Compound, Space group, Case, measured, Theory, Remark, Result
LiGaGe, "P6₃mc, no. 186", -, -, r2SCAN meta-GGA, doubtful, average DOS within approximately ±0.2 eV of the Fermi level 0.025 states/eV per atom
BaGaH₅, "R32, no. 155", -, -, HSE06 hybrid DFT, -, calculated E_gap 3.7 eV
IrAg, "P6̄m2, no. 187", at the lattice parameters of IrCu, -, DFT (PBEsol), -, "ρλ figure of merit for basal-plane transport 6.244 10⁻¹⁶ Ω m²; bulk resistivity × MFP, c direction 5.445 10⁻¹⁶ Ω m²"
Ba₂AlGaSi₂H₂, "Cm, no. 8", -, -, DFT (PBEsol), -, density ρ 4.439 g/cm^3; lattice constant a 12.56 Å; lattice parameter b 4.276 Å; unit cell dimension c 7.404 Å; conventional unit-cell parameter β 126.1 deg; average nearest-neighbor distance for aluminum atoms 1.742 Å
RuNiSi₂, "P4/mmm, no. 123", -, -, DFT (PBEsol), -, single-crystal elastic constant C13 181.3 GPa; single-crystal elastic constant C33 357.1 GPa; single-crystal elastic constant C44 86.68 GPa; Voigt-Reuss-Hill Poisson ratio ν_VRH 0.347; longitudinal wave speed cL in a polycrystal 6.699 km s⁻¹; polycrystalline shear wave velocity 3.239 km s⁻¹
BaSr₂Hf₃O₉, "P3̄m1, no. 164", -, -, r2SCAN meta-GGA, -, density ρ 7.821 g/cm^3; mean nearest-neighbour distance 2.225 Å; lattice constant a 5.835 Å; unit cell dimension c 7.143 Å; average Hf-site bond length (6 nearest neighbors) 2.063 Å
Li₄Ca₃Si₂N₆, "C2/m, no. 12", -, -, r2SCAN meta-GGA, -, density ρ 2.87 g/cm^3; formation energy with respect to competing phases -28 meV/atom; cohesive energy per atom 4.53 eV atom⁻¹
YScGa₂N₄, "P4mm, no. 99", -, -, PET-OMat-S+D3(BJ) (machine-learned potential), -, E_form -1.0 eV atom⁻¹
rock-salt PbSe, "Fm3̄m, no. 225", uniaxial strain ε = +4.5% along [001], unstrained PbSe (Fm-3m): electron mass = 0.07 m_e (300 K), SCAN, -, average electron effective mass 0.15 m_e
La₂Co₂O₃Se₂, "I4/mmm, no. 139", -, "ordered moment = 3.29 μB (for Co, neutron powder diffraction)", r2SCAN meta-GGA, -, largest atomic magnetic moment 2.39 μB; magnetisation μ0M 0.00 T; ferromagnetic stabilization energy relative to the lowest competing magnetic order -36 meV per magnetic atom
WGeSi, "Fdd2, no. 43", at the lattice parameters of TiGeSi, -, revPBE, -, average DOS within approximately ±0.2 eV of the Fermi level 0.304 states/eV per atom
ScInAl₂N₄, "P4mm, no. 99", -, -, DFT (PBEsol), doubtful, directionally averaged hole effective mass (harmonic mean) 0.545 m_e
FeF3, R-3, -, -, HSE06 hybrid DFT, -, magnetization M 0.0 μB per atom
"SiC (polytype 4H, dopant Al, dopant concentration 10^19.35/cm³, growth temp. 1250 °C, anion share 1)", -, -, -, VASP (PBEsol with hybrid band edges), "in holes, at the solubility limit", doping limit in cm⁻³ (log10) 16.34
Ac2Mn2O7, Cmcm, -, -, r2SCAN meta-GGA, the magnetic order is undecided, largest atomic magnetic moment 2.38 μB; magnetisation μ0M 0.00 T; ferromagnetic stabilization energy relative to the lowest competing magnetic order -20 meV per magnetic atom
zinc-blende ZnS, -, (001) in-plane biaxial strain of -1.5%, -, DFT (PBEsol), doubtful, lattice strain Δd/d0 of the (001) planes 1.818 %
TcMnAl₂, "Fm3̄m, no. 225", -, -, r2SCAN meta-GGA, -, density ρ 6.21 g/cm^3; formation energy with respect to competing phases -14 meV/atom; cohesive energy per atom 4.58 eV atom⁻¹; DOS at EF 0.28 per eV per atom
RbPtH, "P4/mmm, no. 123", -, -, r2SCAN+rVV10, -, magnetization M 0.0 μB per atom
CdBeSiTe4, I-4, -, -, HSE06+D3, -, E_form -0.2 eV atom⁻¹
LiBiO₃, "R3̄, no. 148", -, -, r2SCAN+rVV10, -, magnetization M 0.0 μB per atom
HgZnSe₂, "P3m1, no. 156", -, -, DFT (PBE), -, min. optical phonon freq. at Γ (imag. as negative) 24.37 cm^-1
gamma-MoC, "P6̄m2, no. 187", at a pressure of 2.5 GPa, -, DFT (PBE), -, min. optical phonon freq. at Γ (imag. as negative) 530.9 cm^-1
rock-salt TaC, -, -, "resistivity = 30 μΩ cm (fcc, pyrolytic deposit)", r2SCAN meta-GGA, -, electron-phonon resistivity at 300 K 20 μΩ·cm
C15 HfW2, Fd-3m, +1% uniaxial strain along [111], -, DFT (PBEsol), -, phonon resistivity ρph perpendicular to c at T = 300 K 11.05 μΩ·cm; e-ph resistivity at 300 K (I ∥ c) 11.19 μΩ·cm; e-ph coupling constant 0.211; electron mean free path (EMFP) at 300 K 15.14 nm